Within r2SCAN, Mg₂CoN₂ (C2/m, no. 12) is found to have a formation energy of -0.56 eV per atom.

In3Al3As2Sb4 (P3m1) was studied in optB88-vdW, where its theoretical band gap equals 0.00 eV.

AlSb(110)/LaGaO₃(001) was studied in r²SCAN+rVV10, where its work of separation equals 1.37 J/m², its shortest distance across equals 1.75 Å and its interface dipole equals 0.884 eV.

Within LDA, SrRu₂O₆ (P-31m, no. 162) (-4.5% biaxial strain in the (0001) plane, other dimensions held) (remark: without LO-TO splitting) is found to have a highest zone-center phonon of 690 cm⁻¹. In experiments on unstrained SrRu2O6 (layered hexagonal, Ru honeycomb, P-31m), the highest zone-centre phonon is 632.5 cm⁻¹ (powder, 300 K, polarized Raman).

LiMnV(PO₄)₂F₂ (P1, no. 1) was studied in r²SCAN+U, where its nearest neighbours (P–O) equals 1.52 Å, its nearest neighbours (V–O) equals 1.80 Å, its nearest neighbours (V–F) equals 1.84 Å, its nearest neighbours (Li–F) equals 1.86 Å and its nearest neighbours (Mn–O) equals 1.90 Å.

Within r2SCAN, RbY2Cu3S5 (Cmcm) is found to have a formation energy of -1.45 eV per atom.

Within HSE06, ordered Sr₂CuW₀.₄Mo₀.₆O₆ (P-1, no. 2) is found to have a sizes of the largest moments within atomic spheres (Cu) of 0.77 μB.

Within r2SCAN, Ba₈IrPd₃ (C222, no. 21) is found to have a states at the Fermi level of 0.57 per eV per atom.

NbFeC (P4/nmm) was studied in r2SCAN, where its volume equals 11.8 Å³ per atom.

Ho4Ag2O7 (C2/m) was studied in r2SCAN (remark: 4f moments left out), where its magnetic moment equals 0.00 μB per atom.

TlNpWO₆ (Cm, no. 8) was studied in r²SCAN+U, where its mean Bader charge (Tl) equals 0.83 e, its mean Bader charge (Np) equals 2.78 e, its mean Bader charge (W) equals 3.24 e and its mean Bader charge (O) equals -1.14 e.

RbHgSbSe3 (P21/c) was studied in r²SCAN+rVV10, where its hole mass (at 3° from c) equals 0.61 m_e, its hole mass (along b) equals 0.94 m_e and its hole mass (at 3° from the normal to the bc plane) equals 1.1 m_e.